Simulation summary

Q: What does r2SCAN give for rhombohedral Sb?
A: The isotropic modulus of rigidity is 24.6 GPa, the tensile modulus (isotropic) is 59.4 GPa, the ν (polycrystalline) is 0.209, the second-order elastic constant C11 is 96.4 GPa, the second-order elastic constant C12 is 25.2 GPa and the second-order elastic constant C13 is 19.6 GPa.
When it is measured, the shear modulus is 21 GPa (polycrystal), the Young's modulus is 77.9 GPa (as-cast), the Poisson's ratio is 0.251, the C11 is 99.4 GPa (295 K, quoted from Pace et al.), the C12 is 30.9 GPa (295 K, quoted from Pace et al.) and the C13 is 26.4 GPa (single crystal, ultrasonic pulse echo).

Task: estimate the r2SCAN+D3 result for L12 NbRh3.
Answer: isotropic modulus of rigidity 166 GPa, tensile modulus (isotropic) 416 GPa, ν (polycrystalline) 0.256, second-order elastic constant C11 448 GPa, second-order elastic constant C12 203 GPa and second-order elastic constant C13 203 GPa

Q: What does BLYP give for Mg7Si4O14(OH)2 (space group C2)?
A: The isotropic modulus of rigidity is 79.8 GPa, the tensile modulus (isotropic) is 196 GPa and the ν (polycrystalline) is 0.231.

Task: estimate the LAK result for rock salt CaSe.
Answer: isotropic modulus of rigidity 36.5 GPa, tensile modulus (isotropic) 89.2 GPa, ν (polycrystalline) 0.220, second-order elastic constant C11 115 GPa, second-order elastic constant C12 21.9 GPa and second-order elastic constant C13 21.9 GPa

Q: What does r2SCAN+rVV10 give for monoclinic NaNiO2?
A: The isotropic modulus of rigidity is 83.4 GPa, the tensile modulus (isotropic) is 208 GPa, the ν (polycrystalline) is 0.247, the second-order elastic constant C11 is 230 GPa, the second-order elastic constant C12 is 87.8 GPa and the second-order elastic constant C13 is 68.2 GPa.

Task: estimate the BLYP result for CsCl-type TmZn.
Answer: isotropic modulus of rigidity 28.7 GPa, tensile modulus (isotropic) 74.1 GPa, ν (polycrystalline) 0.292, second-order elastic constant C11 86.0 GPa, second-order elastic constant C12 46.2 GPa and second-order elastic constant C13 46.2 GPa
Experiment gives it a shear modulus of 38.1 GPa (single crystal, 300 K, Hill average of measured single-crystal elastic constants), a Young's modulus of 97 GPa (single crystal, 300 K, Hill average of measured single-crystal elastic constants), a Poisson's ratio of 0.27 (single crystal, 300 K, Hill average of measured single-crystal elastic constants), a C11 of 103 GPa (300 K) and a C12 of 55.23 GPa (300 K).

Q: What does B3LYP give for Ti2InC MAX phase?
A: The isotropic modulus of rigidity is 99.1 GPa, the tensile modulus (isotropic) is 237 GPa, the ν (polycrystalline) is 0.197, the second-order elastic constant C11 is 294 GPa, the second-order elastic constant C12 is 68.7 GPa and the second-order elastic constant C13 is 51.2 GPa.

Task: estimate the B3LYP result for bcc W.
Answer: isotropic modulus of rigidity 157 GPa, tensile modulus (isotropic) 403 GPa, ν (polycrystalline) 0.283, second-order elastic constant C11 537 GPa, second-order elastic constant C12 195 GPa and second-order elastic constant C13 195 GPa
As measured, it has a shear modulus of 158 GPa, a Young's modulus of 411 GPa (fiber), a Poisson's ratio of 0.284 (bcc), a C11 of 501 GPa (bcc, single crystal, 298 K) and a C12 of 205 GPa (single crystal, 293 K).

Q: What does revTPSS give for Bi2MnTe4 (space group R-3m)?
A: The isotropic modulus of rigidity is 16.0 GPa, the tensile modulus (isotropic) is 39.5 GPa, the ν (polycrystalline) is 0.235, the second-order elastic constant C11 is 60.0 GPa, the second-order elastic constant C12 is 18.1 GPa and the second-order elastic constant C13 is 14.5 GPa.

Q: What does PBEsol give for WB4 (space group P63/mmc)?
A: The isotropic modulus of rigidity is 223 GPa, the tensile modulus (isotropic) is 540 GPa, the ν (polycrystalline) is 0.208, the second-order elastic constant C11 is 572 GPa, the second-order elastic constant C12 is 132 GPa and the second-order elastic constant C13 is 108 GPa.

Task: estimate the r2SCAN+D4 result for zinc blende CdSe (space group F-43m).
Answer: isotropic modulus of rigidity 15.0 GPa, tensile modulus (isotropic) 41.0 GPa, ν (polycrystalline) 0.371, second-order elastic constant C11 64.2 GPa, second-order elastic constant C12 47.7 GPa and second-order elastic constant C13 47.7 GPa
Experimentally, CdSe (F-43m) has a Young's modulus of 53 GPa (film, on GaSb (211)B substrate, nanoindentation). Experimentally, CdSe (P63mc) has a shear modulus of 15.3 GPa and a Poisson's ratio of 0.37.

Q: What does r2SCAN+D4 give for orthorhombic perovskite NdScO3?
A: The isotropic modulus of rigidity is 89.6 GPa, the tensile modulus (isotropic) is 230 GPa, the ν (polycrystalline) is 0.283, the second-order elastic constant C11 is 291 GPa, the second-order elastic constant C12 is 117 GPa and the second-order elastic constant C13 is 133 GPa.

Q: What does PBE give for Y3Fe5O12 (space group Ia-3d)?
A: The isotropic modulus of rigidity is 65.5 GPa, the tensile modulus (isotropic) is 171 GPa, the ν (polycrystalline) is 0.304, the second-order elastic constant C11 is 232 GPa, the second-order elastic constant C12 is 103 GPa and the second-order elastic constant C13 is 103 GPa.
As measured, it has a shear modulus of 78.1 GPa (garnet, 296 K, Hill average of single-crystal stiffnesses), a Young's modulus of 206 GPa, a Poisson's ratio of 0.294 (garnet, cubic, 293 K, Hill average of single-crystal constants, ultrasonic pulse), a C11 of 268 GPa (298 K, ultrasonic velocities) and a C12 of 107.7 GPa (garnet, single crystal, 300 K).

Q: What does revPBE give for 211 MAX phase Ti2AlC?
A: The isotropic modulus of rigidity is 111 GPa, the tensile modulus (isotropic) is 260 GPa, the ν (polycrystalline) is 0.173, the second-order elastic constant C11 is 294 GPa, the second-order elastic constant C12 is 59.5 GPa and the second-order elastic constant C13 is 56.2 GPa.
In the lab, it shows a shear modulus of 118.8 GPa (300 K, resonant ultrasound spectroscopy), a Young's modulus of 277 GPa (polycrystal, ultrasonic speeds of sound) and a Poisson's ratio of 0.19 (polycrystal, ultrasonic speeds of sound).

Q: What does r2SCAN+D4 give for Sr2Co2O5 (space group Ima2)?
A: The isotropic modulus of rigidity is 47.5 GPa, the tensile modulus (isotropic) is 124 GPa, the ν (polycrystalline) is 0.311, the second-order elastic constant C11 is 153 GPa, the second-order elastic constant C12 is 91.2 GPa and the second-order elastic constant C13 is 74.9 GPa.

Task: estimate the revTPSS result for orthorhombic perovskite NaMgF3.
Answer: isotropic modulus of rigidity 43.7 GPa, tensile modulus (isotropic) 108 GPa, ν (polycrystalline) 0.240, second-order elastic constant C11 133 GPa, second-order elastic constant C12 38.5 GPa and second-order elastic constant C13 47.5 GPa
As measured, it has a shear modulus of 46.7 GPa (orthorhombic perovskite, single crystal, 298 K, isotropic average).

Q: What does revTPSS give for gahnite (ZnAl2O4)?
A: The isotropic modulus of rigidity is 99.4 GPa, the tensile modulus (isotropic) is 256 GPa, the ν (polycrystalline) is 0.287, the second-order elastic constant C11 is 284 GPa, the second-order elastic constant C12 is 158 GPa and the second-order elastic constant C13 is 158 GPa.
Measurements on ZnAl2O4 (Fd-3m) find a shear modulus of 95.1 GPa (gahnite, Voigt-Reuss-Hill average, Brillouin scattering), a Young's modulus of 242 GPa (spinel, ceramic, fully dense), a C11 of 295 GPa (spinel, single crystal, 298 K, Brillouin scattering) and a C12 of 163 GPa (spinel, single crystal, 298 K, Brillouin scattering).

Q: What does MS2 give for LaB6 (space group Pm-3m)?
A: The isotropic modulus of rigidity is 135 GPa, the tensile modulus (isotropic) is 325 GPa, the ν (polycrystalline) is 0.206, the second-order elastic constant C11 is 503 GPa, the second-order elastic constant C12 is 24.1 GPa and the second-order elastic constant C13 is 24.1 GPa.
Measurements on it find a Young's modulus of 478.56 GPa (293 K), a Poisson's ratio of 0.2, a C11 of 453.3 GPa (single crystal, 300 K, sound velocity) and a C12 of 18.2 GPa (single crystal, 300 K, sound velocity).